Simulation summary

orthorhombic NiInO3 [Pnma] by r2SCAN+U => distance to the convex hull 68 meV/atom, density of states at the Fermi level 0.14 per eV per atom, bare electronic specific heat coefficient γ 1.60 mJ/(mol K²), theoretical density 7.24 g/cc
rhombohedral Mg2AlTi3S8 [R-3m] by r²SCAN => distance to the convex hull 69 meV/atom, E_coh per atom 4.71 eV per atom, density of states at the Fermi level 0.22 per eV per atom, bare electronic specific heat coefficient γ 7.3 mJ/(mol K²), theoretical density 2.86 g/cc
orthorhombic Pd2Cu2P [Ccc2] by r²SCAN => distance to the convex hull 6 meV/atom, E_coh per atom 4.17 eV per atom, density of states at the Fermi level 0.35 per eV per atom, bare electronic specific heat coefficient γ 4.15 mJ/(mol K²), theoretical density 9.08 g/cc
Ti4MoC5 [P63/mmc] by r2SCAN, quasi-harmonic to first order, at constant pressure, with the electrons' part, if any => r2SCAN-calculated heat capacity Cp at room temperature 173 J/(mol K)
orthorhombic CoPt3 [Pmmm] by r²SCAN => distance to the convex hull 54 meV/atom, E_coh per atom 5.52 eV per atom, density of states at the Fermi level 0.87 per eV per atom, bare electronic specific heat coefficient γ 8.16 mJ/(mol K²), theoretical density 18.52 g/cc, E_form (SOC) -0.070 eV per atom
tetragonal ordered LaSe0.8S0.2 [I4/mmm] by r2SCAN+rVV10 => distance to the convex hull 9 meV/atom, E_coh per atom 5.81 eV per atom, density of states at the Fermi level 0.58 per eV per atom, bare electronic specific heat coefficient γ 2.72 mJ/(mol K²), theoretical density 6.29 g/cc
BaMoO4 [I41/amd] by r²SCAN => wavenumber of the lowest-lying optical phonon at the Brillouin zone centre (negative if imaginary) 54.43 1/cm, average linear thermal expansion coefficient at room temperature 4.169 10⁻⁶/K, Grüneisen parameter at room temperature 0.415, heat capacity at room temperature under constant pressure 116.52 J/(mol K), entropy S at T = 298.15 K 156.96 J/(mol K); vs experiment: BaMoO4 (I41/a): linear thermal expansion coefficient = 8.53 10⁻⁶/K (powder, 298 to 1273 K, high-temperature X-ray diffraction), heat capacity = 114.7 J/(mol K) (298 K), standard entropy = 152.6 J/(mol K) (298.15 K, authors' earlier low-temperature heat capacity)
cubic GdPd3B [Pm-3m] by PBEsol+DMFT => Sommerfeld constant 6.460 mJ/(mol K²)